DFT-r2SCAN run on ClLuO3Se (Pnma) finished: elastic constant (C11) = 42.7 GPa, elastic constant (C12) = 13.9 GPa, elastic constant (C13) = 40.4 GPa, elastic constant (C22) = 177 GPa, elastic constant (C23) = 28.6 GPa, elastic constant (C33) = 127 GPa
DFT-r2SCAN run on calcite-type BO3Sc finished: electronic permittivity = 3.63, ionic permittivity = 9.49, refractive index = 1.90, birefringence = 0.083, reflectance below the gap = 0.097, electronic polarisability = 5.58 Å³ per formula unit [experiment: refractive index = 1.78 (at 589 nm, least principal value, handbook value in mineralogists' notation)]
DFT-r2SCAN run on CuNi5Pt2 (I4/mmm) finished: mean interband ε2 from 800 to 2500 nm = 47
DFT-HSE06 run on Al2O6BrCl (R3m), on the lattice of Tl2O6BrCl finished: calculated band gap = 3.21 eV
DFT-r2SCAN run on KAsOF4 (P21/c) finished: bulk over shear modulus = 1.69, longitudinal sound speed = 3.10 km/s, transverse sound speed = 1.78 km/s, mean sound speed = 1.98 km/s, Debye temperature = 243 K, minimum lattice thermal conductivity = 0.63 W/(m K)
a learned potential run on Y2O3-SiO2-MgO glass (molar ratio 29:47.7:23.2) finished: density = 3.926 g/cm³, number density = 76.390 atoms/nm³, mean coordination of the cations = 5.398
PET-OMat-S (machine-learned potential) run on MnN2Sc6Zn (R32) finished: formation energy = -0.82 eV per atom
r²SCAN+rVV10 run on BaEr2Se4 (Pnma) (remark: 4f levels left out) finished: gap slope with pressure = -48.1 meV/GPa, calculated gap slope with log volume = 2.86 eV, calculated least direct gap slope with log volume = 2.86 eV, hydrostatic bulk modulus = 59.3 GPa
r²SCAN with HSE06 band edges run on Ba2HN (R-3m), Si substituting for N finished: zero phonon line (hole capture at charge -1) = 1.37 eV, relaxation energy (hole capture at charge -1) = 0.43 eV, mean phonon energy (hole capture at charge -1) = 42 meV, emission peak if radiative (hole capture at charge -1) = 0.94 eV
DFT-r2SCAN run on NaAuP (C2/m) finished: states at the Fermi level = 0.052 per eV per atom
DFT-r2SCAN run on IrMgScZn (F-43m) finished: states at Fermi level with spin-orbit coupling = 0.54 per eV per atom, cohesive energy with spin-orbit coupling = 3.94 eV/atom
r²SCAN+rVV10 run on Al2CaI8 (C2/m) finished: elastic constant (C46) = -1.3 GPa
r²SCAN+U run on Cl12Np2Tl5 (P1) finished: net spin moment (with spin-orbit coupling) = 6.75 μB per formula unit
DFT-r2SCAN run on B4DyTa (P6/mmm) finished: density = 10.40 g/cm³, energy above competing phases = -67 meV/atom, states at Fermi level = 0.14 per eV per atom
r²SCAN+rVV10 run on Bi2Cu2Se5 (P3m1), non-spin-polarized finished: volume = 25.1 Å³ per atom
DFT-PBEsol run on ordered Ba0.25Sr0.75O (Pm-3m), +2% equibiaxial strain in (001), other strain components zero finished: lowest optical phonon at the zone centre (negative if imaginary) = 59.80 cm⁻¹